Calculated properties

[HSE] PdNi, (11-20) film, about 8 Å thick, with Fe for the outermost Pd: average DOS within approximately ±0.2 eV of the Fermi level = 0.311 states/eV per atom, spin polarisation of the electronic states near the Fermi level = -10.49 %, largest local spin magnetic moment μ_spin = 3.562 μB
[MACE-MPA-0 (machine-learned potential)] hcp nickel in P63/mmc, under biaxial strain of -3% in the (10-10) plane (remark: without LO-TO splitting): highest optical phonon frequency at Γ = 322 cm-1
[r²SCAN] KNaSnF6 in P312: potassium electric field gradient (V_zz) = -0.34 ×10²¹ V/m², electric field gradient asymmetry η at the potassium nucleus = 0.00, magnitude of e²qQ/h at the K site = 0.489 MHz, highest pure quadrupole resonance frequency of potassium = 0.245 MHz, sodium electric field gradient (V_zz) = 0.58 ×10²¹ V/m², electric field gradient asymmetry η at the sodium nucleus = 0.00
[r2SCAN+rVV10] GdAgTe2 in P-421m: ΔE_hull = 1 meV atom⁻¹, cohesive energy per atom = 4.18 eV/atom, calculated density = 7.25 g/cm³, E_form (SOC) = -1.052 eV/atom; vs experiment: GdAgTe2 (tetragonal, GdAgTe2 type): density 7.02 g/cm³ (X-ray)
[r2SCAN+U+rVV10] TlAgVI6 in C2: thallium electric field gradient (V_zz) = 3.96 ×10²¹ V/m², electric field gradient asymmetry η at the thallium nucleus = 0.76, silver electric field gradient (V_zz) = -1.48 ×10²¹ V/m², electric field gradient asymmetry η at the silver nucleus = 0.09, vanadium electric field gradient (V_zz) = -7.32 ×10²¹ V/m², electric field gradient asymmetry η at the vanadium nucleus = 0.15
[r²SCAN] Pd12Cu6Al in R-3: copper electric field gradient (V_zz) = 0.67 ×10²¹ V/m², electric field gradient asymmetry η at the copper nucleus = 0.98, magnitude of e²qQ/h at the Cu site = 3.58 MHz, highest pure quadrupole resonance frequency of copper = 2.06 MHz, aluminum electric field gradient (V_zz) = -0.04 ×10²¹ V/m²
[r²SCAN] WRu2Pt4 in C2/m: ρλ figure of merit along the worst transport axis = 10.3 ×10⁻¹⁶ Ω m²
[the study of doping limits (r2SCAN, against HSE06's band edges)] Al17P18H3 in R3m: p-type pinning energy relative to the VBM = 1.32 eV, E_CBM − E_pin for n-type doping = 0.77 eV, minimum of the electron and hole doping limits = 0.77 eV
[r2SCAN+rVV10] C20H22Cl2CuN2O2 in P-1: effective electron mass m*_e (∥ [1−11]) = 5.0 m_e
[r²SCAN] Ta2Cu2Be15 in R-3m: incompressibility = 156 GPa
[vdW-DF3-opt1] zinc-blende ZnS, under biaxial strain of -0.8% in the (110) plane: atomic volume = 19 A^3/atom; vs experiment: unstrained ZnS (F-43m): volume 20.51 Å³/atom (diffraction)
[HSE] chalcopyrite copper gallium selenide in I-42d, structure relaxed at the r²SCAN level: calculated bandgap = 1.4 eV; vs experiment: band gap 1.68 eV (chalcopyrite)